First-principles data

Formula; Space group; Case; experimental value; Method; V/N [Å3/atom]
monoclinic MgHgZnCdTe4; Cm, No. 8; -; -; BEEF-vdW; 35
trigonal iron aluminum silicide (Fe2AlSi2); P-3m1, No. 164; -; -; optB86b-vdW; 12
monoclinic silver scandium telluride (Ag2ScTe3); P21/m, No. 11; -; -; r2SCAN+rVV10; 28
orthorhombic NiPd2 intermetallic; Immm, No. 71; -; -; DFT (PBEsol); 13
orthorhombic magnesium cadmium sulfide (MgCd2S3); Immm, No. 71; -; -; PET-OMAD-S (machine-learned potential); 19
orthorhombic YRhPt intermetallic; Imma, No. 74; -; -; r2SCAN+SOC; 18
orthorhombic sodium silver mercury bromide (NaAgHgBr4); Imma, No. 74; -; -; r2SCAN+rVV10; 29
tetragonal samarium chromate(V); I41/amd, No. 141; -; volume = 13.88 Å³/atom (diffraction); DFT (r2SCAN); 14
In4N2PAs; I-4; +3% biaxial strain in the (001) plane; -; DFT (PBEsol); 21
triclinic Fe10CoNi intermetallic; P-1, No. 2; -; -; MEAM (force field); 12
orthorhombic tantalum nickel silicide (TaNiSi); Pnma, No. 62; -; -; DFT (r2SCAN); 13
CsKS; P42/mmc; -; -; SG4; 39
TcMn2C; Pnma; -; -; DFT (r2SCAN); 11
rhombohedral yttrium boride (Y6B); R-3, No. 148; spin-paired calculation; -; DFT (r2SCAN); 31
monoclinic strontium tin telluride (Sr2SnTe5); Cm, No. 8; -; -; DFT (PBEsol); 35
ThB2C; R-3m; -; -; DFT (r2SCAN); 12
antifluorite rubidium monoxide; Fm-3m, No. 225; -; volume = 25.52 Å³/atom (diffraction); r2SCAN+D4; 25
C10H16ClCuN4S2; C2/c; -; -; r2SCAN+rVV10; 11
rhombohedral PdIn intermetallic; R-3m, No. 166; -; -; DFT (LDA); 17
Pd4In3; R-3; +0.75% uniaxial strain along [1-100]; -; DFT (r2SCAN); 17
silicon; -; -; volume = 20.02 Å³/atom (298 K, diffraction); r2SCAN+rVV10; 20
TiMg2; P6/mmm; -; -; DFT (LDA); 19
cubic La21Fe8Si7C12; Fm-3m, No. 225; -; -; DFT (r2SCAN); 22
trigonal RhSBr; P3m1, No. 156; -; -; DFT (LDA); 19